Calculated properties

formula  space group  case  experimental value  theory  remark  result
Ca2CuGa3Ge4  P-4m2  -  -  DFT (r2SCAN)  -  wavelength of the dip in R(λ) 600 nm; reflectance at the dip 55 %
ZrSn3F10 (zirconium tin fluoride)  Cmcm  -  -  hybrid DFT (HSE06)  -  calculated minimum vertical gap between the valence and conduction bands 5.15 eV; calculated E_g (with SOC) 5.09 eV; calculated smallest direct gap including spin–orbit coupling (SOC) 5.12 eV
Cs2KTe3 (cesium potassium telluride)  Cmcm  -  -  r²SCAN+rVV10  -  Te 5p electron count per atom (filled states) 4.8; occupied Te 5p band centre relative to E_F -1.76 eV
ordered MgHf0.5Zr4.5  P4/mmm  -  -  DFT (r2SCAN)  -  G 41.5 GPa; tensile modulus 107 GPa; Poisson's coefficient ν 0.29; mass per unit volume 6.37 g/cc; bulk modulus (K) 84.7 GPa; universal anisotropic index 0.63
Rh2Si (rhodium silicide)  Pnma  -  -  DFT (r2SCAN)  -  cell volume per atom 13.1 A^3/atom
anatase titanium dioxide  -  complex of a H interstitial defect and a missing Ti atom  -  hybrid DFT (HSE06)  the host may rearrange around v_Ti–H_i(0); the host may rearrange around v_Ti(0)  binding energy for neutral pair from neutral constituents (positive = bound) 2.52 eV
MoF6  P-31m  at 2 GPa  MoF6 (Pnma) at ambient pressure: volume 14.84 Å³/atom (diffraction)  HSE06+D3  doubtful: two programs disagree under rev-vdW-DF2  cell volume per atom 13.2 A^3/atom
AcNb2O6 (actinium niobium oxide)  P4/mmm  -  -  DFT (r2SCAN)  -  mass per unit volume 6.57 g/cc; decomposition energy ΔE_d (compound minus competing phases) 22 meV/atom; crystal binding energy relative to isolated atoms 6.89 eV per atom; electronic DOS g(E_F) 0.28 per eV per atom
C11H10ClCuN3O2  P-1  -  -  r²SCAN+rVV10  -  elastic constant C11 22.4 GPa; elastic constant C12 12.5 GPa; elastic constant C13 7.7 GPa; elastic constant C22 40.4 GPa; elastic constant C23 13.4 GPa; elastic constant C33 33.4 GPa
MnSnS4 (manganese tin sulfide)  P2/m  -  -  r²SCAN+rVV10  -  magnetic moment per atom 0.00 μ_B/atom
YPd7As2 (yttrium palladium arsenide)  I4/mmm  -  -  DFT (r2SCAN)  -  shortest Pd–As bond length 2.49 Å; shortest Y–Pd bond length 2.90 Å
ordered AgIn0.5Al0.5  Pmm2  -  -  DFT (r2SCAN)  -  G 27.3 GPa; tensile modulus 73.8 GPa; Poisson's coefficient ν 0.35; mass per unit volume 8.04 g/cc; bulk modulus (K) 80.4 GPa; universal anisotropic index 1.7
BaMg3Rh2 intermetallic  Cmcm  -  -  DFT (r2SCAN)  -  free-carrier plasma frequency 2.74 eV; root-mean-square Fermi velocity 4.33 ×10⁵ m/s; λ × ρ_0 30.8 ×10⁻¹⁶ Ω m²; minimum plasma frequency 2.41 eV; maximum plasma frequency 3.06 eV; resistivity × MFP along the best axis 25.5 ×10⁻¹⁶ Ω m²
Ta2VF12  P-1  -  -  r²SCAN+U+rVV10  without LO-TO splitting  maximum zone-center phonon frequency (no LO-TO splitting) 730 cm-1
LiCu3MnSe4  P-43m  neutral Mn vacancy, 36-atom cell  -  DFT-LDA  -  density of states N(E) averaged over approximately E_F ± 0.4 eV 0.592 states/eV per atom; spin polarization P close to the Fermi level 38.11 %; total spin moment per cell 7.717 μ_B; largest atomic spin magnetic moment 2.749 μ_B
Ti12NiAl3 intermetallic  P4/mmm  -  -  DFT (r2SCAN)  -  volume scaling exponent of the magnetic moment 6.96; bulk modulus (K) 112 GPa
Fe2O18Se6Sr3  R-3c  -  -  r²SCAN+U  -  m_h* (ab plane) 19 m_e; m_h* along c 18 m_e
LiEuAs (lithium europium arsenide)  Pnma  -  -  DFT (r2SCAN)  -  bulk modulus divided by modulus of rigidity 1.33; longitudinal wave speed c_L 3.83 km s⁻¹; shear sound velocity 2.34 km s⁻¹; Debye sound velocity v_D 2.59 km s⁻¹; characteristic Debye temperature Θ 275 K; minimal lattice thermal conductivity (k_min) 0.61 W m⁻¹ K⁻¹
B3F12La  P63/m  -  -  DFT (r2SCAN)  -  averaged La self-IFC 220 N/m; averaged B self-IFC 585 N/m; averaged F self-IFC 221 N/m
Bi2MgCoO6 (bismuth magnesium cobalt oxide)  P21/c  -  -  r²SCAN+U  -  zz component of the Bi electric-field-gradient tensor in its principal axis system -12.6 ×10²¹ V/m²; asymmetry parameter of the electric field gradient at Bi 0.34; Bi quadrupolar coupling magnitude 128 MHz; highest ν_NQR(Bi) 21.2 MHz; zz component of the Mg electric-field-gradient tensor in its principal axis system 0.45 ×10²¹ V/m²; asymmetry parameter of the electric field gradient at Mg 0.78
WIr2Al intermetallic  P4/mmm  -  -  hybrid DFT (HSE06)  -  elastic constant C33 493.7 GPa; elastic constant C44 212.8 GPa; Voigt-Reuss-Hill Poisson ratio ν_VRH 0.244; isotropic aggregate V_P 5.688 km s⁻¹; aggregate shear-wave velocity V_S 3.310 km s⁻¹; elastic-constant Debye temperature T_D 453.8 K
AsI3 (arsenic triiodide)  R-3  using the r2SCAN-rVV10 relaxed structure  band gap 2.54 eV (single crystal, linear extrapolation to 0 K)  hybrid DFT (HSE06)  -  calculated energy gap 2.82 eV
V3Ag2 intermetallic  I4/mmm  -  -  r²SCAN+SOC  -  density of states N(E) averaged over approximately E_F ± 0.2 eV 0.742 states/eV per atom
RbAgOsCl6 (rubidium silver osmium chloride)  P1  -  -  r²SCAN+rVV10  -  enthalpy of formation -1.04 eV per atom
AuGeTe3Y  P21/m  -  -  r²SCAN+rVV10  -  hydrostatic pressure coefficient of the energy gap -157 meV/GPa; calculated dE_g/d ln V 4.35 eV; calculated logarithmic volume derivative of the minimum direct bandgap 3.90 eV; bulk modulus (K) 27.7 GPa
Nb4O8Sr3Te  P21/m  temperature: 300  -  Boltzmann equation in the hybrid HSE06  -  HSE06-BTE ⟨κ_l⟩ at room temperature 8.95 W m⁻¹ K⁻¹; κ_L along the lowest-κ direction at room temperature (HSE06, BTE) 1.84 W m⁻¹ K⁻¹; anisotropy factor κ_lat(max)/κ_lat(min) at room temperature from the BTE with the HSE06 hybrid functional 6.89; mean relative phonon linewidth at room temperature (BTE, HSE06) 0.86 %; proportion of lattice thermal conductivity due to interband phonon tunnelling at room temperature (Boltzmann transport, HSE06) 3.27 %
CEu2GeO7  P-1  -  -  DFT (r2SCAN)  -  enthalpy of formation -2.43 eV per atom
La3Ni8Zn3 intermetallic  Immm  -  -  DFT (r2SCAN)  -  ρλ along the worst axis 28.1 ×10⁻¹⁶ Ω m²
Ge–Zn0.625Cd0.375S0.375Se0.625 heterointerface on a (110) GaAs substrate  -  -  -  HSE06+SOC  -  VBO (Ge relative to Zn0.625Cd0.375S0.375Se0.625) 1.585 eV; calculated energy gap of Ge 0.711 eV; calculated energy gap of Zn0.625Cd0.375S0.375Se0.625 2.113 eV
Sr3PbTe4  P4/mmm  -  -  r²SCAN+rVV10  -  m_h* (ab plane) 0.18 m_e
YAgAl2 intermetallic  R-3m  -  -  DFT (r2SCAN)  -  mean Bader charge on yttrium atoms 1.53 e; mean Bader charge on silver atoms -1.56 e; mean Bader charge on aluminum atoms 0.02 e
Mn2CoAl intermetallic  F-43m  ε_biax = -1.5% in the (110) plane  -  DFT (PBEsol)  doubtful  lowest zone-center optical phonon frequency (negative if imaginary) 257.5 cm-1